According to r²SCAN, the (10-3) face of YTa3N6 (space group P2_1/m) (N termination above N and N, from the bulk band edges) has a surface ionization potential of 5.57 eV.
According to HSE06, the (001) surface of La6RhGe2S14 (space group P1) (ending in S over S and La, from the bulk band edges) has a surface ionization potential of 5.46 eV.
At the r²SCAN level, the (010) face of calcium tantalum oxynitride (space group Pmc2_1) shows a surface ionization potential of 5.43 eV.
At the r²SCAN level, the (110) face of Ba2Se3 (space group I4_1md) (12.8 Å film) shows a surface ionization potential of 4.82 eV.
According to r2SCAN+rVV10, the (0001) face of InGe2S (space group P-3m1) has a surface ionization potential of 5.46 eV.
At the r²SCAN level, the (10-1) face of mullite-type Al8O5(BO4)(BO3)3 (4 O termination above Al, a half layer of Al2O2B4 and O, from the bulk band edges) shows a surface ionization potential of 8.90 eV.
At the WC level, the (010) face of Mg2TaN3 (space group C2/m) (13.9 Å film) shows a surface ionization potential of 4.62 eV.
According to HSE06, the (103) face of Ag2CdGeS4 (space group I-42m) (S termination above Ge, from the bulk band edges) has a surface ionization potential of 6.29 eV.
At the HSE06 level, the (100) face of thulium nitride (space group Fm-3m) (TmN termination above TmN, from the bulk band edges) (remark: 4f levels left out) shows a surface ionization potential of 3.85 eV.
At the r²SCAN level, the (001) face of InGaAl2O6 (space group C2/c) (7.8 Å film) shows a surface ionization potential of 6.85 eV.
In the lab, the (100) surface of GeSe (Pnma) shows a surface ionisation energy of 5.12 eV (orthorhombic layered, (100) face, UPS). According to HSE06, the (100) face of alpha-germanium monoselenide (Ge termination above Se, from the bulk band edges) has a surface ionization potential of 4.98 eV.
According to r2SCAN+U, the (011) surface of MnMoO4 (space group Cmcm) has a surface ionization potential of 6.56 eV.
According to HSE06, the (11-20) face of BaRhTeO6 (space group P312) (10.5 Å film) (remark: doubtful: this k-mesh is coarse for a metal) has a surface ionization potential of 6.87 eV.
According to r²SCAN, the (221) face of CuMgO2 (space group Cmme) (a half layer of O termination above a half layer of Cu, a half layer of O and Mg2O2, from the bulk band edges) has a surface ionization potential of 4.89 eV.
At the r2SCAN+U level, the (0001) face of ScCrTeO6 (space group P-31c) shows a surface ionization potential of 7.15 eV.
At the HSE06 level, the (10-10) face of calciotantite (CaTa4O11) (2 O termination above 2 O and 2 Ta, from the bulk band edges) shows a surface ionization potential of 7.89 eV.